Simulation summary

HgBeS2 (space group Pna21), Co on Hg's site by r²SCAN with HSE06 band edges (remark: further charges may be stable) -> zero-phonon line energy E_ZPL for capture of an electron by the defect with charge +1 2.40 eV, relaxation energy E_rel (electron capture, initial charge +1) 0.22 eV, average phonon energy ⟨ħω⟩ for electron trapping at a defect of charge +1 46 meV, lower limit on the Huang–Rhys factor for electron capture by a center of charge +1 4.7, classical barrier height Eb for radiationless electron capture at defect charge +1 5.54 eV, peak photon energy emitted if electron capture by the +1 charge state is radiative 2.19 eV
4H-SiC (space group P63mc), Si vacancy by DFT-r2SCAN (remark: v_Si can rearrange into a lower defect) -> (0/−) thermodynamic transition level above the valence band edge 0.90 eV, (−/2−) thermodynamic transition level above the valence band edge 2.03 eV, (2−/3−) thermodynamic transition level above the valence band edge 2.34 eV
K2TiO3 (space group Cmcm), O vacancy, site 8e at 0.37 0 0, in the growth that favours it most by r²SCAN with HSE06 band edges (remark: further charges may be stable) -> formation energy (charge +2, Fermi level at VBM) -5.48 eV, formation energy (charge +1, Fermi level at VBM) -2.66 eV, formation energy (charge 0, Fermi level at VBM) 1.00 eV
TiO₂ (space group P2₁/c) by DFT-r2SCAN -> modulus of rigidity 104 GPa, Young modulus 270 GPa; vs measured: TiO2 (P42/mnm): Young's modulus = 284.2 GPa (density 4250 kg/m3, read from graph); TiO2 (rutile, P42/mnm): shear modulus = 108.1 GPa
Ag₂AlGeSe₄ (space group I4̄) by r²SCAN+rVV10 -> Ge local moment 0.11 μ_B, Se local moment 0.08 μ_B
wurtzite GaAs (space group P63mc) by DFT-r2SCAN (remark: without LO-TO splitting) -> highest phonon wavenumber at q = 0 (without LO–TO splitting) 266 cm⁻¹; vs measured: GaAs (P63mc): highest zone-centre phonon = 267 cm⁻¹ (nanostructure, Raman scattering at room temperature)
Ca₁₂Al₁₄O₃₃ (space group I4̄), n-type conduction by HSE06 with spin–orbit coupling -> maximum power factor divided by relaxation time at 300 K 3.0 ×10¹⁰ W/(m K² s), maximum power factor divided by relaxation time at 600 K 8.2 ×10¹⁰ W/(m K² s), maximum power factor divided by relaxation time at 900 K 14 ×10¹⁰ W/(m K² s)
half-Heusler MgPdSb (311) (space group F4̄3m) by DFT-r2SCAN -> γ_surf 1.0 J/m^2
Mn2NiPd9 (space group P4/mmm) by DFT-r2SCAN -> Ni quadrupolar coupling magnitude 16.2 MHz, highest nuclear quadrupole resonance frequency of nickel 8.10 MHz
Sn₅SSe₃Te (space group I4mm), +2% strain applied along the [001] axis by SOGGA11 -> V/N 27 Å³/atom
Li₅Ni₂Fe₅O₁₂ (space group C2) by DFT-r2SCAN -> magnetization M 0.4 μB per atom
CoNiPd (space group I4mm) by r²SCAN with spin–orbit coupling -> Co orbital moment for magnetization along the c axis 0.095 μ_B, Ni orbital moment for magnetization along the c axis 0.056 μ_B, orbital moment of Co for a-axis magnetisation 0.078 μ_B, orbital moment of Ni for a-axis magnetisation 0.047 μ_B
NiSe₂Br (space group C2/m) by r²SCAN+rVV10 -> absorptive part of the interband relative permittivity at 0.5 eV 12, absorptive part of the interband relative permittivity at 0.75 eV 15, absorptive part of the interband relative permittivity at 1 eV 15, absorptive part of the interband relative permittivity at 1.25 eV 18, absorptive part of the interband relative permittivity at 1.5 eV 20, absorptive part of the interband relative permittivity at 2 eV 15
ZnSnSiO₅ (space group P2₁/c) by r²SCAN+rVV10 -> mass density 4.92 g/cm³, ΔE vs. competing phases 50 meV/atom, cohesive energy (E_coh) 5.28 eV atom⁻¹
anticotunnite Na₂S, hole carriers by HSE06 with spin–orbit coupling -> absolute Seebeck coefficient S(T = 300 K) at doping level N = 1e+18 cm⁻³ 618 μV/K, absolute Seebeck coefficient S(T = 300 K) at doping level N = 1e+19 cm⁻³ 421 μV/K, absolute Seebeck coefficient S(T = 300 K) at doping level N = 1e+20 cm⁻³ 240 μV/K, absolute Seebeck coefficient S(T = 300 K) at doping level N = 1e+21 cm⁻³ 125 μV/K
La₂Ni₃Ga (space group Fmmm) by DFT-r2SCAN -> unscreened Drude ħω_p 3.07 eV, first (lowest) plasmon energy 12.61 eV, plasmonic quality factor −ε1/ε2 at 633 nm 0.32, solar absorptance at zero transmittance 37 %, fraction of daylight transmitted by a 10-nm-thick film 23 %, hyperbolic window width 0.00 eV
SrCa₂Au₃ (space group Cmmm) by DFT-r2SCAN -> Ca quadrupolar coupling magnitude 0.493 MHz, highest nuclear quadrupole resonance frequency of calcium 0.104 MHz
monoclinic Ca₃SiO₅ (space group Cm) by DFT-HSE06 -> calculated minimum direct energy gap 5.40 eV
Ba₂SrPt₉ (space group R3̄m) by DFT-r2SCAN -> unscreened Drude ħω_p 2.97 eV, minimum Drude plasma frequency over polarization directions 2.36 eV, plasmonic quality factor −ε1/ε2 at 633 nm 0.21, solar absorptance at zero transmittance 41 %, fraction of daylight transmitted by a 10-nm-thick film 23 %, hyperbolic window width 0.00 eV
Y₂Ir₂Cd (space group Immm) by DFT (LDA) (remark: doubtful: it includes the strain energy of another functional's geometry) -> ΔHf -0.7 eV atom⁻¹
Cs₃BP₂ (space group C2/c), n-type conduction by r²SCAN with spin–orbit coupling -> absolute Seebeck coefficient S(T = 300 K) at doping level N = 1e+18 cm⁻³ -523 μV/K, absolute Seebeck coefficient S(T = 300 K) at doping level N = 1e+19 cm⁻³ -327 μV/K, absolute Seebeck coefficient S(T = 300 K) at doping level N = 1e+20 cm⁻³ -152 μV/K, absolute Seebeck coefficient S(T = 300 K) at doping level N = 1e+21 cm⁻³ -47 μV/K
Sm₂Al₃Ge₄ (space group Cmce) by DFT-r2SCAN -> bulk modulus B 81 GPa
amorphous HfO₂–crystalline MoNbC₂ interface, with 2 interfacial O atoms per nm² by DFT-r2SCAN (remark: a learned potential made the glass; this method failed its lab check) -> eWF 5.145 eV
SrAuSb (space group P-6m2) by MACE-MPA-0 (machine-learned potential) -> lowest Γ-point phonon frequency excluding acoustic modes (imaginary reported as negative) 27.61 cm⁻¹